Calculated properties

| formula | symmetry | case | theory | remark | result | experiment |
|---|---|---|---|---|---|---|
| AgCO2N3 | Pbcm | - | r²SCAN | - | Ag 4d orbital occupancy per atom 9.8; centre of gravity of the occupied Ag 4d states with respect to the top of the valence band -2.00 eV; C 2p orbital occupancy per atom 1.9; centre of gravity of the occupied C 2p states with respect to the top of the valence band -4.48 eV; O 2p orbital occupancy per atom 4.4; centre of gravity of the occupied O 2p states with respect to the top of the valence band -3.83 eV | - |
| irarsite (IrAsS) | P213 | holes | HSE06+SOC | - | thermoelectric power at 300 K and a carrier density of 1e+18 cm⁻³ 560 μV K⁻¹; thermoelectric power at 300 K and a carrier density of 1e+19 cm⁻³ 363 μV K⁻¹; thermoelectric power at 300 K and a carrier density of 1e+20 cm⁻³ 176 μV K⁻¹; thermoelectric power at 300 K and a carrier density of 1e+21 cm⁻³ 69 μV K⁻¹ | - |
| Ge2SiC | Pm | phosphorus substituting for silicon (next to 3 C), 1 out of 6 | HSE | - | substitution energy 1.81 eV | - |
| Sn2CaK2S4 | C2/m | - | optB88-vdW | - | theoretical minimum direct band gap 1.198 eV | - |
| BaAs2O6 | P-31m | - | r²SCAN | - | ΔE_hull 0.0 meV atom⁻¹; cohesive energy of the solid 4.67 eV/atom; density ρ 5.22 g/cm³ | - |
| KBaInF6 | P-31c | - | r²SCAN | - | theoretical min. direct gap 6.11 eV | - |
| Al2ScY | P4/mmm | - | r²SCAN | - | reflectivity (450 nm) 56 %; reflectivity (550 nm) 62 %; reflectivity (633 nm) 60 %; reflectivity (650 nm) 59 % | - |
| cubic Si(110) on pyrochlore Ca2Nb2O7(110) | - | - | r²SCAN+rVV10 with HSE06 band edges | - | valence-band offset (Si minus Ca2Nb2O7) 2.41 eV; conduction-band offset (Si minus Ca2Nb2O7) 0.60 eV | - |
| Pd5Pt4Au | P4/mmm | - | r²SCAN | - | reflectivity (450 nm) 67 %; reflectivity (550 nm) 72 %; reflectivity (633 nm) 76 %; reflectivity (650 nm) 76 % | - |
| CuSrTeF | P4/nmm | strontium-on-copper antisite, growth conditions giving the lowest defect formation energy | r²SCAN with HSE06 band edges | - | defect formation energy of the +1 charge state for EF at the valence band edge 2.71 eV | - |
| LiH3N3C3O3Cl | R3m | - | OFR2 | - | volume per atom 11.4 Å³ per atom | volume = 11.57 Å³/atom (298 K, diffraction) |
| MnCoPb2O6 | R3 | - | r²SCAN+U | - | bulk modulus K 128 GPa | - |
| SrHfS3 | Pmc21 | - | r²SCAN shifted to the HSE06 gap | - | theoretical onset energy in excess of the band gap Eg 0.51 eV; direct optical absorption onset E_onset at 10 μm⁻¹ 2.51 eV; direct absorption coefficient at 589 nm 0.33 per μm; limiting efficiency of a 0.5-micrometre-thick solar cell based on the direct absorption spectrum 15.7 % | - |
| Co2ZrSi | Cmcm | - | r²SCAN | - | Co 3d orbital occupancy per atom 7.8; centre of gravity of the occupied Co 3d states with respect to the top of the valence band -2.46 eV; Zr 4d orbital occupancy per atom 3.2; centre of gravity of the occupied Zr 4d states with respect to the top of the valence band -2.58 eV; Si 3p orbital occupancy per atom 3.1; centre of gravity of the occupied Si 3p states with respect to the top of the valence band -4.17 eV | - |
| InAu3Y4 | P4/mmm | - | r²SCAN | - | ε1 at 633 nm -0.64; absorptive part ε2 of the complex permittivity for 633 nm light 11 | - |
| EuAlF5 | Immm | - | r²SCAN shifted to the HSE06 gap | - | long-wavelength refractive index 1.43; high-frequency dielectric constant ε∞ 2.05; refractive index at 589 nm 1.44; birefringence Δn at long wavelengths 0.027; double refraction for 589 nm light 0.034; V-number 40 | - |
| L12-ordered Pt3Cr | - | - | r²SCAN | - | elastic modulus C12 184.4 GPa; elastic modulus C44 105.3 GPa; maximum local spin moment 3.183 μ_B; VRH Poisson's ratio 0.326; polycrystalline P-wave velocity 4.491 km/s; isotropic aggregate VS 2.284 km/s | ordered moment = 2.88 μB (for Cr, polarized neutron diffraction) |
| AgPt3Ti2 | Pmmm | - | r²SCAN | the magnetic order is undecided | maximum atomic magnetic moment μ_max 0.36 μ_B; spontaneous magnetization 0.08 T; Fermi-level spin polarization magnitude 20 % | - |
| SrGeOSe2 | P2_12_12_1 | - | r²SCAN | without LO-TO splitting | ω_max(Γ) 786 cm⁻¹ | - |
| ZrAl2BaO6 | C2/c | - | r²SCAN | - | density ρ 4.64 g/cm³; E_hull (compound itself excluded from the hull) 32 meV atom⁻¹; cohesive energy of the solid 6.62 eV/atom | - |
| MgTeO3 | Pnma | - | r²SCAN | - | highest polar longitudinal optical phonon frequency 749 cm⁻¹ | - |
| Al2BP3 | I-4m2 | - | GGA-PBEsol | without LO-TO splitting | ω_max(Γ) 639 cm⁻¹ | - |
| InZn5Sr6 | Cmmm | - | r²SCAN | - | average net Bader charge per Sr atom 1.24 e; average net Bader charge per Zn atom -1.20 e; average net Bader charge per In atom -1.48 e | - |
| SrBa (10-10) | P-3m1 | slab thickness = 14.7 Å | DFT-LDA | - | workfunction 2.51 eV | - |
| 2H-MoS2 | P63/mmc | Se on S's site next to a vacancy of S | HSE | - | pairing energy for Se(S)^0 + V(S)^0 -> (Se(S)-V(S))^0 (positive means attraction) 0.02 eV | - |
| MnPtGa | P-6m2 | - | r²SCAN | - | reflectivity (450 nm) 47 %; reflectivity (550 nm) 49 %; reflectivity (633 nm) 49 %; reflectivity (650 nm) 49 % | - |
| GaNaAs | C2/m | +2.25% shear, axes [001] and [010] | HSE | - | wavenumber of the lowest-lying optical phonon at the Brillouin zone centre (negative if imaginary) 83.39 cm⁻¹ | - |
| Zn3ZrSc2 | P-3m1 | - | r²SCAN | - | Fermi-level DOS projected onto Sc 3d orbitals (per eV per Sc atom) 1.02; Fermi-level DOS projected onto Zr 4d orbitals (per eV per Zr atom) 1.11; Fermi-level DOS projected onto Zn 3d orbitals (per eV per Zn atom) 0.018 | - |
| Li2TaNbO6 | R3 | F on O's site, site 9b at 0.05 0.34 0.78 | r²SCAN with HSE06 band edges | further charges may be stable | 300 K emission peak width (FWHM) for capture of a VBM hole by the 0 charge state 0.64 eV | - |
| Au5Ag4Cu2 | Pbam | - | r²SCAN | - | principal component of the electric field gradient at the copper site 1.31 ×10²¹ V/m²; EFG asymmetry parameter η at the Cu site 0.61; absolute value of the nuclear quadrupole coupling constant of copper 6.98 MHz; highest Cu NQR frequency 3.70 MHz | - |
| TaAuF6 | R-3 | - | r²SCAN | elastically unstable | elastic tensor component C11 18.3 GPa; elastic tensor component C12 10.8 GPa; elastic tensor component C13 15.6 GPa; elastic tensor component C33 40.4 GPa; elastic tensor component C44 -0.5 GPa; elastic tensor component C14 -0.2 GPa | - |
| Hg3Zn3Se2S4 | Cm | - | HISS | - | isotropic aggregate VS 1.995 km/s; ΘD (elastic) 232.9 K | - |